NaTeAu (P63/mmc, Z = 2, diffraction) by measurement -> cell volume V 153 Å³